Q: What does HSE06 give for RbKMg2F6 (Fm-3m)?
A: The magnetic moment is 0.00 μB per atom.

Q: What does VASP (PBEsol) give for a crystal of GaAs grown at anion share 0.8 and a temperature of 550 °C, with calcium doping of 10^19.5 per cm³?
A: The log10 of the holes per cm³ is 11.15, the log10 of the compensating charge per cm³ is 19.09 and the supersaturation is 1.24 eV.

Q: What does our DFT code (r2SCAN, Freysoldt) give for C in Al35Ga10In3N48?
A: The (+/−) depth is 0.494 eV, the correlation energy U is 0.114 eV and the optical ionisation energy is 1.90 eV.

Task: estimate the PBEsol+DMFT at 600 K result for ilmenite CoMnO3 (double counting: following, kelvin: 600).
Answer: magnetic ions' share of the states at the poorer edge of the gap by DMFT, taken as 0 if there is no gap or a wide band sets it 15 %

Q: What does optB88-vdW give for AgSn3 (P-6m2) (remark: doubtful)?
A: The mean Fermi velocity is 9.380 10⁵ m/s.

Task: estimate the PBEsol with the coupling to phonons result for Zr2ZnN (Cmcm).
Answer: Sommerfeld coefficient γ 9.14 mJ/(mol K²)

Task: estimate the PBEsol result for LaLiGe (P63mc).
Answer: bulk modulus 56 GPa

Q: What does DD-r2SCANH give for LiMgAlF6 (P312)?
A: The excess of the least direct gap over the band gap by DD-r2SCANH is 0.00 eV.

Q: What does r2SCAN+D3(BJ)-ATM give for D022 VAl3 (I4/mmm) (uniaxially strained by +3% along [110]) (remark: doubtful)?
A: The density of states within about 0.2 eV of the Fermi level is 0.163 states/eV per atom.

Task: estimate the r2SCAN+rVV10 result for scheelite ZrGeO4.
Answer: hole mass in the heaviest direction 26.5 mₑ, holes' distance to the next band at their edge 0.00 eV, electrons' least distance to the next band, among the states near their edge 0.35 eV and holes' least distance to the next band, among the states near their edge 0.00 eV

Q: What does GW (G₀W₀@HSE06) give for Rb2KNaS4 (C2)?
A: The calculated band gap is 4.56 eV.

Task: estimate the PBE result for 2H-SiC (+3% biaxial strain parallel to (0001)).
Answer: volume 11.1 Å³ per atom
In experiments on unstrained SiC (P63mc), the volume is 10.34 Å³/atom (diffraction).

Q: What does r2SCAN give for Na4Al3Ti3O12Cl (P63)?
A: The calculated least direct gap is 5.18 eV.

Q: What does HSE06, on the structure from r2SCAN, of the electrons alone give for MgZn2P2 (P-3m1)?
A: The refractive index in HSE06 is 3.183 and the birefringence in HSE06 is 0.003.

Q: What does r2SCAN give for DyNiB12 (F-43m) (remark: 4f moments left out)?
A: The magnetic moment is 0.00 μB per atom.

Q: What does r2SCAN give for CaSnN2 (R-3m)?
A: The magnetic moment is 0.00 μB per atom.

Task: estimate the PBE0@PBE result for a sphalerite-type CdSe(110) slab (12.9 Å thick film).
Answer: calculated smallest direct gap 2.649 eV
Experimentally, bulk CdSe (zincblende, F-43m) has a band gap of 1.7 eV (300 K).

Task: estimate the VASP (PBE-MBD) result for the CFI2(CH3) system.
Answer: lattice energy 51.4 kJ/mol

Q: What does HSE06@PBE give for BAl2PAs2 (P3m1)?
A: The calculated smallest direct gap is 1.401 eV.

Q: What does optB86b-vdW+U give for BeZnSeTe (P3m1) (-1.5% biaxial strain parallel to (0001))?
A: The volume is 22.1 Å³ per atom.

Task: estimate the PBE result for NaClO4 (P3121).
Answer: calculated least direct gap 5.61 eV

Task: estimate the LDA result for Al2PSb (P-4m2) (uniaxially strained by -0.75% along [001]) (remark: doubtful).
Answer: electron effective mass 0.21 electron masses

Q: What does r2SCAN give for Y2IrGe4 (Amm2)?
A: The formation energy is -0.70 eV per atom.

Q: What does r2SCAN give for Ti6C2O (P-31m)?
A: The density is 4.76 g/cm³, the energy above competing phases is 70 meV/atom, the cohesive energy is 6.24 eV/atom and the states at Fermi level is 0.83 per eV per atom.